DFT results

r2SCAN gives tetragonal FeCo5Ga4 in P4/mmm a shear elastic modulus of 96 GPa and an E of 246 GPa.

r2SCAN predicts that hexagonal CaRu2Al9 in P6/mmm has a shear elastic modulus of 69.0 GPa, an E of 165 GPa, a transverse contraction ratio of 0.20, a calculated density of 3.94 g cm⁻³, a hydrostatic bulk modulus of 82.3 GPa and an elastic anisotropy (universal index) of 0.88.

r2SCAN predicts that orthorhombic Ca3Ga3Si2 in Cmcm has a shear elastic modulus of 38.3 GPa, an E of 92.9 GPa, a transverse contraction ratio of 0.21, a calculated density of 3.53 g cm⁻³, a hydrostatic bulk modulus of 53.0 GPa and an elastic anisotropy (universal index) of 0.20.

r2SCAN predicts that cubic Nb3Mo5 in Im-3m has a shear elastic modulus of 97 GPa and an E of 256 GPa.

r2SCAN gives orthorhombic Hf3AlC in Cmcm a shear elastic modulus of 109 GPa and an E of 264 GPa.

r2SCAN gives hexagonal Nb2CuGa3 in P63/mmc a shear elastic modulus of 106 GPa, an E of 264 GPa, a transverse contraction ratio of 0.24, a calculated density of 8.57 g cm⁻³, a hydrostatic bulk modulus of 169 GPa and an elastic anisotropy (universal index) of 0.02.

r2SCAN predicts that triclinic BaLaF6 in P-1 has a shear elastic modulus of 21.4 GPa, an E of 57.3 GPa, a transverse contraction ratio of 0.34, a calculated density of 5.08 g cm⁻³, a hydrostatic bulk modulus of 56.0 GPa and an elastic anisotropy (universal index) of 1.8.

r²SCAN+rVV10 gives hexagonal Sc2SbTe in P63/mmc a shear elastic modulus of 42.5 GPa, an E of 106 GPa, a transverse contraction ratio of 0.25, a calculated density of 5.58 g cm⁻³, a hydrostatic bulk modulus of 71.6 GPa and an elastic anisotropy (universal index) of 0.53.

r2SCAN predicts that tetragonal Fe2Pd3 in I4/mmm has a shear elastic modulus of 66.0 GPa, an E of 176 GPa, a transverse contraction ratio of 0.34, a calculated density of 10.3 g cm⁻³, a hydrostatic bulk modulus of 178 GPa and an elastic anisotropy (universal index) of 0.83.

r²SCAN+rVV10 predicts that In2Te5(II) in C2/c has a shear elastic modulus of 11.2 GPa, an E of 28.2 GPa, a transverse contraction ratio of 0.25, a calculated density of 5.89 g cm⁻³, a hydrostatic bulk modulus of 18.3 GPa and an elastic anisotropy (universal index) of 0.28.

r2SCAN gives trigonal HfMo3Mn8 in P3m1 a shear elastic modulus of 99.8 GPa, an E of 234 GPa, a transverse contraction ratio of 0.17, a calculated density of 8.83 g cm⁻³, a hydrostatic bulk modulus of 119 GPa and an elastic anisotropy (universal index) of 0.06.

r2SCAN predicts that orthorhombic NiCrTiS4 in Imma has a shear elastic modulus of 44.3 GPa, an E of 114 GPa, a transverse contraction ratio of 0.28, a calculated density of 3.97 g cm⁻³, a hydrostatic bulk modulus of 86.1 GPa and an elastic anisotropy (universal index) of 0.17.

r2SCAN predicts that trigonal ZnS in P3m1 has a shear elastic modulus of 35.7 GPa, an E of 92.9 GPa, a transverse contraction ratio of 0.30, a calculated density of 4.13 g cm⁻³, a hydrostatic bulk modulus of 78.5 GPa and an elastic anisotropy (universal index) of 0.17. Experiment gives ZnS (F-43m) a Poisson's ratio of 0.32 (295 K, Voigt-Reuss-Hill average of measured elastic constants). Experiment gives ZnS (phase not stated) a Young's modulus of 74.5 GPa and a density of 4.04 g/cm³. Experiment gives ZnS (sphalerite, F-43m) a bulk modulus of 75.2 GPa. Experiment gives ZnS (β, F-43m) a shear modulus of 31.8 GPa (polycrystal).

r²SCAN+rVV10 predicts that monoclinic LiCdInSe3 in Cm has a shear elastic modulus of 14 GPa and an E of 38 GPa.

r2SCAN predicts that monoclinic Sn2Te5 in C2/m has a shear elastic modulus of 9 GPa and an E of 23 GPa.

r²SCAN+rVV10 predicts that ZnAs2 in I4122 has a shear elastic modulus of 33 GPa and an E of 83 GPa.

r2SCAN predicts that rhombohedral Ba2Mg17 in R-3m has a shear elastic modulus of 22.7 GPa, an E of 55.2 GPa, a transverse contraction ratio of 0.22, a calculated density of 2.26 g cm⁻³, a hydrostatic bulk modulus of 32.3 GPa and an elastic anisotropy (universal index) of 0.09.

r2SCAN gives TbCuW2O8 in P-1 a shear elastic modulus of 47.9 GPa, an E of 127 GPa, a transverse contraction ratio of 0.33, a calculated density of 8.05 g cm⁻³, a hydrostatic bulk modulus of 121 GPa and an elastic anisotropy (universal index) of 0.45.

r2SCAN gives Ti5Co4Rh in P4/mmm a shear elastic modulus of 84.0 GPa, an E of 216 GPa, a transverse contraction ratio of 0.29, a calculated density of 7.04 g cm⁻³, a hydrostatic bulk modulus of 169 GPa and an elastic anisotropy (universal index) of 0.01.

r²SCAN+rVV10 gives monoclinic Y2IrGa3 in Cm a shear elastic modulus of 48 GPa and an E of 123 GPa.

r2SCAN predicts that hexagonal ZrNiIn in P-62m has a shear elastic modulus of 70.6 GPa, an E of 181 GPa, a transverse contraction ratio of 0.28, a calculated density of 8.30 g cm⁻³, a hydrostatic bulk modulus of 136 GPa and an elastic anisotropy (universal index) of 0.46.

r2SCAN gives tetragonal Ba4Ru3O10 in I4/mmm a shear elastic modulus of 75.9 GPa, an E of 194 GPa, a transverse contraction ratio of 0.28, a calculated density of 7.09 g cm⁻³, a hydrostatic bulk modulus of 144 GPa and an elastic anisotropy (universal index) of 0.25. Experiment gives Ba4Ru3O10 (Cmce) a bulk modulus of 113.3 GPa (X-ray diffraction to 5.4 GPa).

r2SCAN gives orthorhombic BiGa2RuO8 in Cmmm a shear elastic modulus of 91.6 GPa, an E of 239 GPa, a transverse contraction ratio of 0.30, a calculated density of 7.26 g cm⁻³, a hydrostatic bulk modulus of 200 GPa and an elastic anisotropy (universal index) of 1.4.

r²SCAN+U gives perovskite KVF3 in Pm-3m a shear elastic modulus of 38 GPa and an E of 97 GPa.

r2SCAN predicts that cubic Fe2VGe in Fm-3m has a shear elastic modulus of 104 GPa, an E of 262 GPa, a transverse contraction ratio of 0.26, a calculated density of 8.22 g cm⁻³, a hydrostatic bulk modulus of 182 GPa and an elastic anisotropy (universal index) of 0.43.

r2SCAN predicts that Ta5Mo4Rh in P4/mmm has a shear elastic modulus of 81.5 GPa, an E of 220 GPa, a transverse contraction ratio of 0.35, a calculated density of 14 g cm⁻³, a hydrostatic bulk modulus of 244 GPa and an elastic anisotropy (universal index) of 0.43.

r2SCAN predicts that hexagonal Sc6CuSb2 in P-62m has a shear elastic modulus of 43.7 GPa, an E of 110 GPa, a transverse contraction ratio of 0.26, a calculated density of 4.76 g cm⁻³, a hydrostatic bulk modulus of 74.4 GPa and an elastic anisotropy (universal index) of 0.39.

r2SCAN gives orthorhombic K3NO4 in Pnma a shear elastic modulus of 21.0 GPa, an E of 53.9 GPa, a transverse contraction ratio of 0.29, a calculated density of 2.65 g cm⁻³, a hydrostatic bulk modulus of 41.3 GPa and an elastic anisotropy (universal index) of 0.34.

r2SCAN gives rhombohedral Ta3MnFe8 in R3m a shear elastic modulus of 112 GPa and an E of 281 GPa.

r2SCAN predicts that tetragonal MgPd4PtAs in P4/mmm has a shear elastic modulus of 62.5 GPa, an E of 166 GPa, a transverse contraction ratio of 0.33, a calculated density of 10.8 g cm⁻³, a hydrostatic bulk modulus of 161 GPa and an elastic anisotropy (universal index) of 0.31.

r2SCAN predicts that tetragonal Ti2Mn in I4/mmm has a shear elastic modulus of 39 GPa.

r2SCAN predicts that tetragonal CoRhAl2 in P4/mmm has a shear elastic modulus of 125 GPa, an E of 310 GPa, a transverse contraction ratio of 0.24, a calculated density of 7.27 g cm⁻³, a hydrostatic bulk modulus of 199 GPa and an elastic anisotropy (universal index) of 0.09.